With r2SCAN+rVV10, we obtain for YLiSiSe₄ (P2₁, No. 4) a magnetic moment of 0.00 μB/atom.
With r2SCAN, we obtain for cesium lanthanum copper sulfide (CsLaCu₂S₄) (Pc, No. 7) a density of 4.72 g/cm³, an energy above competing phases of 105 meV/atom and a cohesive energy of 4.17 eV/atom.
Calculations on Na₄O₁₂IBr₃ (R3, No. 146) with PBE yield a hole mass (harmonic mean over directions) of 4.250 m_e.
With PBEsol, we obtain for rubidium lanthanum oxide (RbLaO₂) (R-3m, No. 166) a lattice constant a of 3.711 Å, a lattice constant c of 19.41 Å, a density of 5.518 g/cm³, a mean distance to the nearest neighbour of 2.576 Å, a shortest distance from O to its first shell of neighbours of 2.445 Å and a longest distance from O to its first shell of neighbours of 2.445 Å. Measurements on RbLaO2 (R-3m) find a = 3.739, c = 19.64 Å (diffraction).